Computed values

Compound, Symmetry, Case, observed, Method, Remark, Result
manganese aluminum silicide (Mn₃Al₂Si₃), P-1, "(10-1) face, outermost layer MnAl, subsurface Si", -, r2SCAN, -, moment within spheres of topmost atoms (Mn) 2.98 μB
LaY₃Ag₂ intermetallic, P4/mmm, -, -, PBEsol, -, density of states within about 0.4 eV of the Fermi level 1.103 states/eV per atom; shear modulus (Hill average) 26.72 GPa; Young's modulus (Hill average) 68.08 GPa; elastic constant C11 82.16 GPa; elastic constant C12 37.33 GPa; elastic constant C13 37.27 GPa
yttrium iridium phosphide (Y₂IrP), Amm2, -, -, r2SCAN, -, mean Bader charge (Y) 1.71 e; mean Bader charge (Ir) -1.85 e; mean Bader charge (P) -1.58 e
LaPtAsO, P4/nmm, -, -, HSE06, -, density of states within about 0.2 eV of the Fermi level 0.265 states/eV per atom
Sr2AlSi, P21/m, -, -, r2SCAN, -, mean interband ε2 from 800 to 2500 nm 9.3
lanthanum iron boride (La₃Fe₇B₂), R-3m, -, -, r2SCAN, -, nearest neighbours (Fe–B) 2.13 Å; nearest neighbours (Fe–Fe) 2.58 Å; nearest neighbours (La–Fe) 3.06 Å
Ag2Nb4O11, R3c, -, -, HSE06, -, electronic permittivity 5.45; refractive index 2.34; birefringence 0.010; reflectance below the gap 0.160; electronic polarisability 29.5 Å³ per formula unit
SrEuZrTiO₆, F-43m, -, -, r2SCAN, -, interband ε2 (3 eV) 0.76; interband ε2 (5 eV) 5.4
Y3BiS6, P21/m, -, -, r2SCAN+SOC, -, valence spin splitting 0.00 meV; valence spin splitting coefficient α 0.00 eV Å; conduction spin splitting 0.00 meV; conduction spin splitting coefficient α 0.00 eV Å
zirconium aluminum carbide (Zr₂Al₄C₅), R-3m, -, Zr2Al4C5 (R3m): volume 11.86 Å³/atom (diffraction), r2SCAN, -, volume 12.0 Å³/atom
BiGeF₇, P2₁, -, -, r2SCAN, signs depend on the cell's orientation, Pockels coefficient (r12) -1.91 pm/V; Pockels coefficient (r22) -1.68 pm/V; Pockels coefficient (r61) -1.45 pm/V; Pockels coefficient (r43) -1.03 pm/V; Pockels coefficient (r32) -0.41 pm/V; Pockels coefficient (r63) -0.26 pm/V
BiCuO3, Pnma, electrons, -, r2SCAN+SOC, "The undoped crystal's own electrons and holes change the coefficient by 10 μV/K or more up to 10¹⁸ per cm³ at 600 K and up to 10¹⁹ at 900 K, and the second set's often at heavier doping and lower temperature too. Those values hang on the gap, and on giving electrons and holes the same relaxation time. r2SCAN usually makes a gap too narrow", highest power factor over relaxation time (300 K) 20 ×10¹⁰ W/(m K² s); highest power factor over relaxation time (600 K) 33 ×10¹⁰ W/(m K² s); highest power factor over relaxation time (900 K) 36 ×10¹⁰ W/(m K² s)